First-principles data

At the r2SCAN meta-GGA level, the (100) surface of Sr6Sc2Al4O15 [C2] (ending in Sr over O and, on the other side, ending in O over SrScO and Al) shows an average surface energy of 1.27 J/m² and an average isotropic surface stress (positive = tensile) of 0.5 N/m.
At the HSE06 hybrid DFT level, a (130) slab of Ba$_2$ZnSb$_2$ [Ibam, orthorhombic] (Ba-terminated, with Sb and BaSb beneath, from the bulk band edges) shows a CBM depth below vacuum of 2.09 eV.
At the r²SCAN + SOC level, mobile holes (h⁺) in InGa$_2$N$_3$ [Cc, monoclinic] (remark: The undoped crystal's own electrons and holes change the coefficient by 10 μV/K or more up to 10¹⁸ per cm³ at 900 K, and the second set's often at heavier doping and lower temperature too. Those values hang on the gap, and on giving electrons and holes the same relaxation time. r2SCAN usually makes a gap too narrow. HSE06 gives these bands a gap of 1.92 eV) shows a thermopower S with 1e+18 carriers/cm³ at 300 K of 621 μV/K, a thermopower S with 1e+19 carriers/cm³ at 300 K of 424 μV/K, a thermopower S with 1e+20 carriers/cm³ at 300 K of 237 μV/K and a thermopower S with 1e+21 carriers/cm³ at 300 K of 86 μV/K.
According to r²SCAN+rVV10, Cs$_2$Sc$_2$PaSe$_6$ [C2/m, monoclinic] has a hull distance of 2 meV per atom, an E$_{coh}$ per atom of 4.83 eV/atom, a mass per unit volume of 4.95 g/cc and an E$_{form}$ (SOC) of -1.825 eV/atom.
At the r2SCAN meta-GGA level, La$_2$Ti$_2$SiO$_9$ [C2/m, monoclinic] shows an effective longitudinal optical phonon frequency of 65 meV.
According to r²SCAN+U+rVV10 shifted to the HSE06 gap, MoP$_5$O$_{15}$ [P2$_1$/m, monoclinic] has a theoretical offset of the absorption onset above the band gap of 0.39 eV, a direct-transition absorption onset at α = 10 × 10⁴ cm⁻¹ of 2.81 eV, an α$_{direct}$ at λ = 589 nm of 0.51 per μm and a theoretical maximum power conversion efficiency of a 0.5 μm thick solar cell from direct absorption of 7.2 %.
At the DFT-LDA level, C [Fd$\bar{3}$m, cubic] (+3.38% shear strain between [001] and [110]) shows a wavenumber of the lowest-lying optical phonon at the Brillouin zone centre (negative if imaginary) of 1279 cm-1, a mean electronic dielectric constant ε$_∞$ of 5.784 and a static refractive index n(0) averaged over directions of 2.405. Measurements on unstrained C (Fd-3m) find an electronic permittivity of 5.7. Measurements on unstrained C (diamond, Fd-3m) find a refractive index of 2.42 (at 514.5 nm).
According to r2SCAN meta-GGA, Nb4Co5Bi5 [I-4] (at 600 K) has a 50% thermal conductivity accumulation frequency at 100 nm grain size of 52 cm-1 and a 90% thermal conductivity accumulation frequency at 100 nm grain size of 115 cm-1.
At the HSE06 hybrid DFT level, Nb$_2$CoAl$_4$ [Cm, monoclinic] (spins alternating (010) planes) shows a magnetization M of 0.00 μB per atom.
According to r²SCAN+rVV10, SnSiAs2 [R3m] has a mass per unit volume of 4.76 g/cc, a decomposition energy (negative if stable) of 104 meV per atom, an E$_{coh}$ per atom of 3.60 eV/atom and an electronic density of states at the Fermi level N(E$_F$) of 0.02 per eV per atom.
According to DFT (PBEsol), LiTiRhPb [F$\bar{4}$3m, cubic] (at 5 GPa) has a wavenumber of the lowest-lying optical phonon at the Brillouin zone centre (negative if imaginary) of 176.3 cm-1, a mean electronic dielectric constant ε$_∞$ of 22.08, a static refractive index n(0) averaged over directions of 4.699 and a Δn (n$_e$ − n$_o$) of 0.000.
At the r2SCAN meta-GGA level, AgWO4 [P2/c] shows an avg. Bader vol. (Ag) of 14.8 Å^3, an avg. Bader vol. (W) of 9.0 Å^3 and an avg. Bader vol. (O) of 12.9 Å^3.
According to HSE06 hybrid DFT, orthorhombic RbFeO$_2$ has a theoretical direct gap E$_g$^dir of 4.76 eV.
According to r2SCAN meta-GGA, CdCN2 [R-3m] (-0.75% uniaxial strain along [11-20]) has a total (electronic + ionic) dielectric constant of 11.0.
At the r²SCAN+SOC level, a (100) slab of MgLaIrGe$_2$ [I$\bar{4}$m2, tetragonal] (12.5 Å film) shows a work function Φ of 3.63 eV.
At the DFT-LDA level, RuBiSe [P2$_1$/c, monoclinic] shows a m$_h$* (harmonic average over directions) of 0.549 m₀.
According to r²SCAN+rVV10, Cd$_2$SeS [I$\bar{4}$2d, tetragonal] (at 300 K) has a cubic anharmonicity of the forces at classical thermal amplitudes as a percentage of the harmonic term of 24, a 4ph percentage of the scattering rate of heat-carrying modes of 39 and a coherences' conductivity κ$_C$ as a percentage of total lattice thermal conductivity of 2.
At the r²SCAN+U level, Li$_3$Co$_4$O$_8$ [R$\bar{3}$m, rhombohedral] shows an enthalpy of formation of -1.54 eV/atom.
At the r²SCAN+rVV10 level, AuAsTe$_2$ [P2, monoclinic] shows a depth of the monolayer conduction band minimum below the vacuum level of 3.70 eV, a layer height h from lowest to highest nucleus of 2.31 angstrom, a stacking period per layer in the parent crystal of 4.43 angstrom and a minimum interatomic separation between neighbouring layers of 3.24 angstrom.
According to r2SCAN meta-GGA, ruthenium-99 Mössbauer spectra of Ta$_2$Co$_2$RuIrZn$_2$ [P$\bar{4}$m2, tetragonal] has a δ(Ru) relative to metallic Ru of -0.12 mm/s and a nuclear quadrupole coupling constant of ruthenium of 0.02 mm/s.
According to DFT (PBEsol), Ta$_2$WAl [P4/mmm, tetragonal] has an elastic stiffness c13 of 153.3 GPa, an elastic stiffness c33 of 309.8 GPa, an elastic stiffness c44 of 112.0 GPa, a Drude ħω_p (rms average over x, y and z) of 3.818 eV, a bare in-plane plasma frequency ω$_p$,ab of 4.138 eV and a c-axis Drude plasma frequency of 3.078 eV.
At the r²SCAN+D4 level, ZnMoTeO$_6$ [P2$_1$2$_1$2, orthorhombic] shows an enthalpy of formation of -1.71 eV/atom.
According to r²SCAN+rVV10 with HSE06 band edges, the Bi$_2$SiO$_5$(100)/Y$_2$MoO$_6$(100) heterointerface has a VBO (Bi$_2$SiO$_5$ − Y$_2$MoO$_6$) of -0.460 eV and a CBO (Bi$_2$SiO$_5$ − Y$_2$MoO$_6$) of -0.0537 eV.
According to r2SCAN meta-GGA, NiBe$_2$B [Pnma, orthorhombic] has a mass per unit volume of 4.64 g/cc, a decomposition energy (negative if stable) of 61 meV per atom, an E$_{coh}$ per atom of 4.84 eV/atom and an electronic density of states at the Fermi level N(E$_F$) of 0.35 per eV per atom.
According to r2SCAN meta-GGA, a film of VIr on 3C-SiC(110) has an interface energy of 2.44 J/m².
At the r2SCAN meta-GGA level, TiGe$_2$N$_4$ [Imma, orthorhombic] shows an elastic shear modulus of 153 GPa and a Young's modulus of elasticity of 379 GPa.
At the r²SCAN+rVV10 level, Ca$_{11}$InSb$_9$ [Iba2, orthorhombic] shows a VBM-referenced center of mass of the occupied Sb 5p partial DOS of -1.85 eV.
At the r2SCAN meta-GGA level, La$_2$Rh$_3$Si$_5$ [Ibam, orthorhombic] shows an unscreened plasma frequency of 2.54 eV, a root-mean-square Fermi velocity of 3.02 ×10⁵ m/s, a figure of merit ρ$_{0λ}$ of 25.4 ×10⁻¹⁶ Ω m², a minimum unscreened plasma frequency of 2.11 eV, a maximum plasma frequency of 2.95 eV and a ρ$_{0λ}$ along the best axis of 19.7 ×10⁻¹⁶ Ω m².
According to r2SCAN meta-GGA, Cu2AsO5 [Cmcm] has a hull distance of 113 meV per atom, an E$_{coh}$ per atom of 3.97 eV/atom and a mass per unit volume of 5.47 g/cc.
At the r2SCAN meta-GGA level, La2Ni6B [R-3m] shows a ρ × λ (worst axis) of 29.6 ×10⁻¹⁶ Ω m².
According to r²SCAN+U, Na$_3$Fe(SO$_4$)$_3$ [R$\bar{3}$, rhombohedral] has a Na-site V$_{zz}$ of 0.75 ×10²¹ V/m², a quadrupole asymmetry parameter for sodium of 0.39, a Na quadrupolar coupling constant C$_Q$ (absolute value) of 1.89 MHz, a position of the highest-frequency peak in the sodium NQR spectrum of 0.967 MHz, a S-site V$_{zz}$ of -3.03 ×10²¹ V/m² and a quadrupole asymmetry parameter for sulfur of 0.95.
According to r2SCAN meta-GGA, Zr$_3$NbN [Pm$\bar{3}$m, cubic] has an avg. Bader vol. (Zr) of 16.7 Å^3, an avg. Bader vol. (Nb) of 28.9 Å^3 and an avg. Bader vol. (N) of 12.0 Å^3.